{"formula": "KCaBi", "sg": "P4/nmm", "xc": "r²SCAN, of the electrons alone, at long wavelengths", "refractive index anisotropy (Δn)": 0.218, "n": 2.480}
{"formula": "NaCaBO₃", "sg": "P6₃/mmc", "xc": "r2SCAN", "mean atomic volume [A^3/atom]": 12.9}
{"formula": "dibismuth tetroxide", "sg": "C2/c", "xc": "PBE", "mass per unit volume [g/cm3]": 8.47, "E_compound − E_competing phases [meV atom⁻¹]": 28, "cohesion energy [eV per atom]": 3.90}
{"formula": "delta′-niobium(III) nitride", "sg": "P6₃/mmc", "xc": "r²SCAN, quasi-harmonic to first order", "r²SCAN orientation-averaged coefficient of linear thermal expansion at room temperature [10⁻⁶/K]": 4.9, "linear thermal expansivity α averaged from 300 K to 1000 K using the r2SCAN meta-GGA [10⁻⁶/K]": 6.1, "r2SCAN-calculated mean Grüneisen constant at room temperature": 1.66, "r2SCAN thermal pressure coefficient at room temperature [MPa/K]": 4.78, "experiment": "NbN (cubic, Fm-3m): linear thermal expansion coefficient 10.1 10⁻⁶/K (293 to 1273 K)"}
{"formula": "RbBiS₂", "sg": "R3̄m", "xc": "DD-r²SCANH with spin-orbit coupling", "difference between the lowest direct and fundamental band gaps (E_dir − E_g) in DD-r2SCANH [eV]": 0.37}
{"formula": "SrCl₂·2H₂O", "sg": "C2/c", "xc": "r²SCAN+D3", "mean atomic volume [A^3/atom]": 13.1, "experiment": "volume 13.23 Å³/atom (2 K, diffraction)"}
{"formula": "lithium iron dioxide", "sg": "Fd3̄m", "xc": "r²SCAN+U", "largest atom-resolved magnetic moment [μB]": 4.01, "magnetisation μ_0M [T]": 1.59, "ferromagnetic stabilization energy relative to the lowest competing magnetic order [meV per magnetic atom]": 4.4, "experiment": "LiFeO2 (tetragonal, I41/amd): ordered moment 4.5 μB (for Fe, 77 K)"}
{"formula": "LaRuSi", "sg": "P4/nmm", "xc": "r²SCAN+rVV10", "mass per unit volume [g/cm3]": 6.98, "E_compound − E_competing phases [meV atom⁻¹]": -36, "cohesion energy [eV per atom]": 6.08, "density of states at the Fermi energy [per eV per atom]": 0.73}
{"formula": "NaCaPd₂P₂", "sg": "Pmc2₁", "case": "(121)-oriented surface", "xc": "r2SCAN", "γ_surf [J m-2]": 0.92}
{"formula": "NiAgCu₂", "sg": "I4/mmm", "xc": "revPBE", "remark": "doubtful", "density of electronic states g(E) within roughly 0.2 eV on either side of the Fermi level [states/eV per atom]": 0.438}
{"formula": "Ca3Mn4N7", "sg": "P1", "xc": "r2SCAN", "mean atomic volume [A^3/atom]": 11.1}
{"formula": "K₂AuOI", "sg": "Imma", "xc": "PBE", "total magnetic moment per atom [μB per atom]": 0.00}
{"formula": "HfFe₄Si₂", "sg": "P4₂/mnm", "xc": "PBE", "mean atomic volume [A^3/atom]": 12.7}
{"formula": "KFeSe₂O₈", "sg": "P321", "xc": "PBE+U", "formation enthalpy [eV per atom]": -1.42}
{"formula": "Na₂PbTiO₄", "sg": "Cm", "xc": "r2SCAN", "mass per unit volume [g/cm3]": 4.88, "cohesion energy [eV per atom]": 4.88}
{"formula": "Tm2Ge(TeO6)(TeO3)2", "sg": "P1", "case": "no spin", "xc": "r²SCAN+rVV10", "mass per unit volume [g/cm3]": 6.42}